Formula  Space group  Case  Method  Remark  Result  lab value
Fm-3m NdSb(100) on P42/mnm SnO2(100)  -  -  r2SCAN+rVV10 with HSE06 band edges  this method failed a lab check: a barrier's change between two metals on one substrate; 4f levels left out  barrier height Φ_Bn -0.569 eV; barrier height Φ_Bp 3.42 eV  -
InP/In0.4375Al0.125Ga0.4375As heterojunction, strained to InP (001)  -  -  HSE06+SOC  -  conduction band discontinuity ΔE_c (positive if higher in In0.4375Al0.125Ga0.4375As) -0.142 eV; valence band discontinuity ΔE_v (positive if higher in InP) -0.405 eV; computed energy gap of InP 1.384 eV; computed energy gap of In0.4375Al0.125Ga0.4375As 0.837 eV  -
Cs3NaCr2Br9  P-3m1  -  r2SCAN+U+rVV10  -  Na-site V_zz -0.37 ×10²¹ V/m²; sodium electric field gradient (EFG) asymmetry parameter 0.14; absolute value of eQV_zz/h at the sodium nucleus 0.927 MHz; highest NQR transition frequency for Na 0.465 MHz; Cr-site V_zz -5.38 ×10²¹ V/m²; chromium electric field gradient (EFG) asymmetry parameter 0.02  -
Pt6ZnGa  P4/mmm  -  DFT-r2SCAN  -  intraband plasma frequency 5.47 eV; RMS Fermi velocity 4.73 ×10⁵ m/s; resistivity–mean free path product (ρλ) 8.43 ×10⁻¹⁶ Ω m²; smallest principal plasma frequency 5.35 eV; plasma frequency along the direction where it is highest 5.53 eV; best-axis ρλ 8.23 ×10⁻¹⁶ Ω m²  -
MgLaNi2Sn2  P-3m1  -  MACE-MPA-0 (machine-learned potential)  -  cell volume per atom 20.8 Å^3/atom  -
RbMgCrF6(11-20) surface  P312  7.8 Å thick  DFT-PBEsol  -  valence band maximum below the vacuum level 5.69 eV  -
C16H20S2  C2221  -  r2SCAN+SOC  -  spin splitting ΔE_VB 0.00 meV; conduction-band spin splitting Δ_c 0.00 meV  -
KMn2InCl8  C2/m  -  DFT-HSE06  -  max abs(m) in Mn atomic spheres 4.41 μB  -
C11H10ClNO2S  P-1  -  r2SCAN+rVV10  -  average electron effective mass 6.80 m_e  -
HoNi2Si2  I4/mmm  -  DFT-r2SCAN  -  energy below which phonons contribute half of the electrical resistivity at 77 K 15 meV  -
FrGdSe4  P4/nbm  -  r2SCAN+rVV10  -  Néel transition temperature 2.2 K; magnetic transition temperature (MFA) 8.5 K; Weiss temperature -16 K; width of the magnon spectrum 0.59 meV; maximum magnon propagation speed 0.24 km s⁻¹  -
K3Bi3MnSe8  R-3m  -  r2SCAN+rVV10  -  cell volume per atom 30.5 Å^3/atom  -
CaPdAs  P63/mmc  -  DFT-r2SCAN  -  interband part of Im ε(ω) at a photon energy of 0.5 eV 5.0; interband part of Im ε(ω) at a photon energy of 0.75 eV 11; interband part of Im ε(ω) at a photon energy of 1 eV 18; interband part of Im ε(ω) at a photon energy of 1.25 eV 4.0; interband part of Im ε(ω) at a photon energy of 1.5 eV 1.8; interband part of Im ε(ω) at a photon energy of 2 eV 9.9  -
MnCo4Ga3  Pmmm  -  N12  doubtful: it includes the strain energy of another functional's geometry  E_f -0.40 eV atom⁻¹  -
Y2MnScS6  P21/c  -  DFT-r2SCAN  -  Y root mean square displacement (1D RMSD) at 0 K 0.043 Å; Mn root mean square displacement (1D RMSD) at 0 K 0.045 Å; Sc root mean square displacement (1D RMSD) at 0 K 0.047 Å; S root mean square displacement (1D RMSD) at 0 K 0.052 Å  -
perovskite LaScO3  -  -  DFT-r2SCAN  -  cell volume per atom 13.3 Å^3/atom  volume 13.31 Å³/atom (diffraction)
TiCoPtAl  F222  -  rSCAN  doubtful: the average over energy may be far from the value at the Fermi level itself, and can even change the other way  D(E) averaged from about 0.4 eV below to about 0.4 eV above E_F 0.572 states/eV per atom  -
Lu4AlSiNO8  P21/c  -  BLYP  doubtful  harmonic mean of the directional hole effective masses 4.211 m_e  -
zircon-type ZrSiO4  -  defect pair of a missing O atom and a P-on-Si substitution  DFT-HSE06  -  binding energy E_b for P_Si⁺ + v_O²⁺ ⇌ (P_Si–v_O)³⁺ (energy cost of separating the pair) -0.81 eV; binding energy E_b for P_Si⁺ + v_O⁰ ⇌ (P_Si–v_O)⁺ (energy cost of separating the pair) 1.03 eV; binding energy E_b for P_Si⁺ + v_O⁻ ⇌ (P_Si–v_O)⁰ (energy cost of separating the pair) 1.51 eV; binding energy E_b for P_Si⁻ + v_O⁰ ⇌ (P_Si–v_O)⁻ (energy cost of separating the pair) 1.21 eV; binding energy E_b for P_Si⁻ + v_O²⁻ ⇌ (P_Si–v_O)³⁻ (energy cost of separating the pair) 1.74 eV  -
Zr3Ni4Ge4  Immm  -  DFT-r2SCAN  -  unscreened plasma energy ħω_pl 1.8 eV; rms electron speed at E_F 0.25 ×10⁶ m/s; Allen–Dynes logarithmically averaged phonon energy 17 meV; α²F(ω)/ω-weighted RMS phonon energy 20 meV; λ⟨ω²⟩ 82 meV²; energy below which phonons contribute 50% of the EPC constant λ 19 meV  -
WS2  P-6m2  F-on-S substitution, 2h site at (1/3, 2/3, 0.08)  DD-RSH-CAM  -  (+/0) level relative to the valence band maximum 0.76 eV; (+/0) level's depth below the conduction band minimum 0.98 eV; (0/-) level relative to the valence band maximum 1.64 eV; (0/-) level's depth below the conduction band minimum 0.10 eV  -
Pd(001)/WO3(001) (monoclinic tungsten trioxide structure)  -  -  r2SCAN+rVV10  this method failed a lab check: a work of adhesion's change between two substrates  interfacial work of separation 0.710 J m-2; W_adh (upper limit 2 × metal surface energy) 0.709 J m-2; contact angle (CA) 131 deg  -
C12H18FeO6Sn  P-1  -  r2SCAN+rVV10  -  nearest-neighbour bond length d(H–C) 1.09 Å; nearest-neighbour bond length d(C–O) 1.15 Å; nearest-neighbour bond length d(Fe–C) 1.75 Å; nearest-neighbour bond length d(Sn–O) 1.96 Å  -
Zr5Sn2C3  R-3m  (10-11) surface, ending in Zr over C, Sn, Zr and Zr  DFT-r2SCAN  -  WF 3.32 eV  -
MgZnSiO4  Pmc21  Cu-on-Mg substitution, 1 out of 4  DFT-HSE06  -  computed energy gap between occupied and unoccupied states 3.606 eV; total spin magnetic moment of the cell 1 μB; largest atomic spin magnetic moment 0.750 μB  -
amorphous Y-Zr-Si-O (cation ratio Y:Zr:Si = 70:19:11)  -  -  r2SCAN with HSE06's shift  a learned potential made the glass  computed Tauc gap 5.497 eV; RI at 633 nm 2.001  -
Mg3ZnGa2  Cmmm  -  DFT-r2SCAN  -  R(450 nm) 78 %; R(550 nm) 73 %; R(633 nm) 66 %; R(650 nm) 67 %  -
Sr2LaZn3  Cmmm  -  DFT-r2SCAN  -  unscreened Drude plasma energy 3.21 eV; lowest bare plasma energy over all polarisations 2.22 eV; first (lowest) plasmon energy 11.24 eV; negative of the ratio of the real to the imaginary part of the permittivity at 633 nm 0.44; solar absorptance of an opaque sample 36 %; T_vis of a 10 nm film 31 %  -
VSi2  Fddd  -1.5% biaxial strain in the (100) plane  DFT-HSE06  -  computed band gap E_g 0.00 eV  unstrained VSi2 (P6222): band gap 0 eV (a metal, no gap)
Ba2Si(BF4)2F6  P1  -  DFT-r2SCAN  -  mass per unit volume 4.05 g/cc; decomposition energy ΔE_d (compound minus competing phases) 12 meV atom⁻¹; cohesive energy 5.39 eV atom⁻¹  -
ZnS  P3m1  (0001) biaxial strain, ε = +0.8%  HISS  -  computed min. direct gap 3.900 eV  unstrained ZnS (cubic, F-43m): band gap 3.8 eV (single crystal)
RbLi2InBr6  R-3  -  r2SCAN+rVV10  -  absolute value of eQV_zz/h at the lithium nucleus 0.0054 MHz; highest NQR transition frequency for Li 0.0027 MHz; In-site V_zz 0.31 ×10²¹ V/m²; indium electric field gradient (EFG) asymmetry parameter 0.00; absolute value of eQV_zz/h at the indium nucleus 5.78 MHz; highest NQR transition frequency for In 0.964 MHz  -